Simulation summary

| formula | space group | method | remark | result |
|---|---|---|---|---|
| RbAg3Mg4Sb4 | I4mm | HISS | doubtful: it includes the strain energy of another functional's geometry | enthalpy of mixing ΔH_mix from the P4/nmm end members RbMgSb and AgMgSb 64.92 meV/atom |
| YAlTeO6 | P-31c | HSE06 hybrid DFT | - | computed E_g (direct) 5.76 eV |
| Lu2Si3O3N4 | P-421m | PBEsol ΔSCF, scaled to measurement | - | estimated lowest 4f→5d absorption energy of Ce³⁺ 2.76 eV |
| KIrBeH6 | P312 | HSE06 hybrid DFT | - | computed band gap 3.44 eV |